Computed values

Formula  Symmetry  System  Functional  Result  measured
tetragonal CdMg₃Te₄  P-4m2  -  r2SCAN+rVV10  heat of formation -0.90 eV/atom  -
cubic MgCNi₃  Pm-3m  -1% biaxial strain parallel to (001)  PET-MAD-S 1.6 (machine-learned potential)  frequency of the lowest Γ-point optical mode (negative values denote imaginary frequencies) 151.8 cm-1  -
half-Heusler SnInLi  -  -  DFT (r2SCAN)  heat of formation -0.27 eV/atom  -
tetragonal In₂ZnTe₄  I-4  -  r2SCAN with spin-orbit coupling  energy gap from the r2SCAN meta-GGA with spin-orbit interaction 1.09 eV  band gap 1.4 eV (roughly, a direct gap, at an unstated temperature, by optical absorption)
orthorhombic HgAu₂Th  Pmmn  -  DFT (r2SCAN)  heat of formation -0.60 eV/atom  -
Ba2OSe  P4/nmm  -  r2SCAN+rVV10  volume per atom 29.1 Å3/atom  -
tetragonal Pt₅NbSi  P4/mmm  -  DFT (r2SCAN)  calculated density 16.72 g/cm^3; energy relative to competing phases 24 meV atom⁻¹; cohesive energy 6.36 eV/atom; D(EF) 0.69 per eV per atom  -
trigonal ZnHg₂S₂Se  P3m1  uniaxial strain ε = -2% along [1-100]  DFT-PBE  frequency of the lowest Γ-point optical mode (negative values denote imaginary frequencies) 22.37 cm-1  -
rhombohedral Ba₂PI  R-3m  -  DFT-PBEsol  frequency of the lowest Γ-point optical mode (negative values denote imaginary frequencies) 57.71 cm-1  -
(001) monoclinic Cd₂P₃I surface  C2/c  7.4 Å thick layer  SCAN  E_vac − E_CBM 4.56 eV  -
cubic Li₂As  Fm-3m  -  PBEsol with the coupling to phonons  electronic specific heat coefficient γ 11.30 mJ/(mol K²)  -
hexagonal AuSrAs  P6₃/mmc  under biaxial strain of +3% in the (10-10) plane, other dimensions fixed  DFT (r2SCAN)  frequency of the lowest Γ-point optical mode (negative values denote imaginary frequencies) 42.90 cm-1  -
L12 MnPt3  Pm-3m  (111) surface, 8.9 Å film  DFT-PBEsol  γ_surf 2.01 J/m²  -
TlPd2S3  P-3m1  -  r2SCAN+rVV10  calculated density 6.85 g/cm^3; energy relative to competing phases -16 meV atom⁻¹; cohesive energy 3.86 eV/atom  -
Sr3CaS4  Pm-3m  -  PET-MAD-S 1.6 (machine-learned potential)  arithmetic mean of the Voigt and Reuss shear moduli 36.16 GPa; modulus of elasticity (Hill average) 88.87 GPa; largest normal-mode wavenumber at the simulation cell's Brillouin-zone center 230.4 cm-1; energy relative to the composition-weighted average of SrS and CaS in their Fm-3m forms 20.86 meV atom⁻¹; νH 0.229; speed of sound (longitudinal, polycrystalline) 5.530 km/s  -
trigonal Pb₂CaLi₆  P-3m1  -  DFT (r2SCAN)  magnetization M 0.00 Bohr magnetons per atom  -